First-principles data

Mo1 Ni3 Pt3 [P6_3/m]
functional: DFT-r2SCAN
Drude plasma frequency: 2.60 eV
rms Fermi velocity ⟨v_F²⟩^(1/2): 2.27 ×10⁵ m/s
ρλ: 18.3 ×10⁻¹⁶ Ω m²
ω_p,min: 2.53 eV
highest plasma frequency ω_p in any direction: 2.75 eV
product of bulk resistivity and mean free path (ρ_0λ) along the optimal axis: 17.0 ×10⁻¹⁶ Ω m²

WO glass (atomic ratio W:O = 25:75), Ag interstitial
functional: DFT-HSE06
remark: this method missed its lab check; a learned potential made the glass
standard deviation over sites of the vertical charge transition level above the VBM, charge +2 to +1: 0.18 eV

Br6 Ir1 Pb1 [C2/m]
functional: r²SCAN+rVV10
ε″ (interband, 0.5 eV): 6.8
ε″ (interband, 0.75 eV): 0.25
ε″ (interband, 1 eV): 1.2
ε″ (interband, 1.25 eV): 1.5
ε″ (interband, 1.5 eV): 1.1
ε″ (interband, 2 eV): 0.71

H1 K1 O10 P3 Y1 [P-1]
functional: DFT-r2SCAN
main component V_zz of the EFG tensor at H: 2.28 ×10²¹ V/m²
asymmetry parameter η of the H EFG tensor: 0.14
absolute value of the nuclear quadrupole coupling constant of hydrogen: 0.157 MHz
H NQR frequency ν_NQR (highest line): 0.123 MHz

Fe1 Ir9 Ta2 [P4/mmm]
functional: DFT-r2SCAN
Drude plasma frequency: 4.56 eV
rms Fermi velocity ⟨v_F²⟩^(1/2): 4.81 ×10⁵ m/s
ρλ: 12.5 ×10⁻¹⁶ Ω m²
ω_p,min: 3.37 eV
highest plasma frequency ω_p in any direction: 5.06 eV
product of bulk resistivity and mean free path (ρ_0λ) along the optimal axis: 10.0 ×10⁻¹⁶ Ω m²

Mn1 S6 Ti2 [P-3m1]
functional: r²SCAN+rVV10
main component V_zz of the EFG tensor at Mn: 0.39 ×10²¹ V/m²
asymmetry parameter η of the Mn EFG tensor: 0.00
absolute value of the nuclear quadrupole coupling constant of manganese: 3.14 MHz
Mn NQR frequency ν_NQR (highest line): 0.943 MHz
main component V_zz of the EFG tensor at Ti: -1.85 ×10²¹ V/m²
asymmetry parameter η of the Ti EFG tensor: 0.00

ScTi2Ta [P4/mmm]
functional: DFT-r2SCAN
resistivity–mean free path product along the worst axis: 15.4 ×10⁻¹⁶ Ω m²
transport spin polarization: -7 %

Co2 Ge1 Pd1 Si2 [P4/mmm]
functional: MS0
total magnetic moment per atom: 0.26 μB/atom

CuAu-type In0.5Ga0.5P, O at the P position
functional: r²SCAN with HSE06 band edges
remark: further charges may be stable
zero-phonon transition energy for hole capture by the q = -1 defect: 0.99 eV
relaxation energy E_rel (hole capture, initial charge -1): 0.38 eV
mean phonon energy ħω for hole capture at q = -1: 23 meV
Huang–Rhys factor (lower bound) for hole capture in the -1 charge state: 16.9
classical hole capture barrier from the configuration coordinate diagram (initial charge -1): 0.24 eV
vertical emission energy for radiative hole capture by the -1 state: 0.60 eV

ordered Ga0.5Al0.5N [P3m1], ε_biax = +1.2% in the (10-10) plane
functional: PBEsol on HSE06 bands+SOC
electron mobility (directional average, 300 K): 1225 cm²/(V s)
average in-plane electron mobility at 300 K (strain plane): 1219 cm²/(V s)
electron drift mobility at 300 K, perpendicular to the strain plane: 1237 cm²/(V s)
isotropically averaged hole mobility (T = 300 K): 80.80 cm²/(V s)
in-plane averaged hole mobility μ_h (strained plane, T = 300 K): 36.03 cm²/(V s)
300 K hole mobility in the direction normal to the strained plane: 170.3 cm²/(V s)
experimental value: Ga0.5Al0.5N (alloy, P63mc): electron mobility = 33.6 cm²/(V s) (film, doped, 1.4e+18 carriers per cm³, 295 K, Hall mobility, van der Pauw Hall effect); Ga0.5Al0.5N (alloy, wurtzite, P63mc): hole mobility = 2.7 cm²/(V s) (film, 2.2e+17 carriers per cm³, p-type, Mg-doped, on AlN/sapphire template)

KNa3Al4Se6 [C2/m]
functional: r²SCAN+rVV10 shifted to the HSE06 gap
refractive index in the long-wavelength limit: 2.28
ε_∞: 5.18
index of refraction at 589 nm: 2.42
Δn(λ → ∞): 0.054
optical anisotropy Δn (589 nm): 0.043
Abbe no.: 11

Cu1 Ga1 P1 Pd4 [P4/mmm]
functional: DFT-r2SCAN
4p-projected electron count per Ga site in the occupied bands: 2.2
occupied Ga 4p band centre relative to E_F: -4.33 eV
3p-projected electron count per P site in the occupied bands: 3.5
occupied P 3p band centre relative to E_F: -5.52 eV

La1 Ni4 Zn1 [Cmmm]
functional: DFT-r2SCAN
R(450 nm): 55 %
R(550 nm): 61 %
R(633 nm): 64 %
R(650 nm): 64 %

Cl1 Er1 H2 O2 [P2_1/m], calculated at 300 K
functional: r²SCAN+rVV10
lattice thermal conductivity along the a axis: 5.0 W m⁻¹ K⁻¹
phonon thermal conductivity along b: 8.2 W m⁻¹ K⁻¹
lattice thermal conductivity along [001]: 3.3 W m⁻¹ K⁻¹

Au1 O2 Rh1 [P6_3/mmc]
functional: MACE-MPA-0 (machine-learned potential)
cell volume per atom: 13.1 A^3/atom

H8 Li1 Na3 Zn2 [P-3m1]
functional: DFT-r2SCAN
Bader volume averaged over Na sites: 9.7 Å³
Bader volume averaged over Li sites: 3.6 Å³
Bader volume averaged over Zn sites: 16.2 Å³
Bader volume averaged over H sites: 11.7 Å³

H2 O4 Se1 [P2_12_12_1]
functional: r²SCAN+rVV10
m_h* along c: 3.7 m₀
hole effective mass along [100]: 8.9 m₀
effective hole mass parallel to b: 30 m₀

Pt2 Sc1 Sn1 [Cmcm]
functional: HSE03
cell volume per atom: 18.5 A^3/atom
experimental value: Pt2 Sc1 Sn1 (Fm-3m): volume = 17.28 Å³/atom (diffraction)

Ag1 Cl5 Se1 [C2/c]
functional: r²SCAN+rVV10
Bader volume averaged over Ag sites: 24.4 Å³
Bader volume averaged over Se sites: 14.5 Å³
Bader volume averaged over Cl sites: 29.1 Å³

Ruddlesden–Popper NaNdTiO4 [P4/nmm], vacancy on the O sublattice, 2c site (0.25, 0.25, 0.91), most favorable growth conditions for this defect
functional: r²SCAN with HSE06 band edges
remark: The perfect crystal gains by a distortion that a defect or a carrier set off in another calculation, so it is probably unstable at 0 K, and these numbers are for the undistorted form
formation energy ΔE_f with the Fermi level at the center of the bandgap: -1.77 eV

C16H40CuN14 [I4/m]
functional: DFT-HSE06
theoretical E_g: 2.65 eV

Er1 Ho5 N6 [C2/m]
functional: DFT-r2SCAN
DOS effective mass m_d* of the conduction band: 0.56 m₀
effective density of states in the conduction band at 300 K: 1.1e+19 per cm³
spacing of the two lowest CBs: 1.59 eV
hole effective mass m_p*: 0.46 m₀
hole DOS mass m_dh: 1.2 m₀
N_V (300 K): 3.1e+19 per cm³

B2 Mn5 Si1 [I4/mcm]
functional: DFT-r2SCAN
ΔH_f: -0.35 eV/atom

Ca3 Ni4 Sn4 [I-43m]
functional: DFT-r2SCAN
Ca 3d PDOS at E_F (states/eV/Ca atom): 0.33
Ni 3d PDOS at E_F (states/eV/Ni atom): 0.87
Sn 5s PDOS at E_F (states/eV/Sn atom): 0.025
Sn 5p PDOS at E_F (states/eV/Sn atom): 0.47